tetragonal TiTa₂Cr (#123) was studied in MACE-MPA-0 (machine-learned potential), where its volume equals 16 Å^3/atom.
Experiment gives ZnSb (Pbca) a volume of 24.41 Å³/atom (diffraction). Within rVV10, orthorhombic ZnSb (#61) is found to have a volume of 26 Å^3/atom.
cubic NiIn₄ (#221) was studied in SOGGA, where its volume equals 23 Å^3/atom.
Within r2SCAN, monoclinic NiTi₂S₄ (#12) is found to have a volume of 16 Å^3/atom.